The measured ionization potential of Ra is 509 kJ/mol. For Pu, the ionization potential is 581 kJ/mol. For Pb, the ionization potential is 716 kJ/mol. The element Yb has an ionization potential of 603 kJ/mol.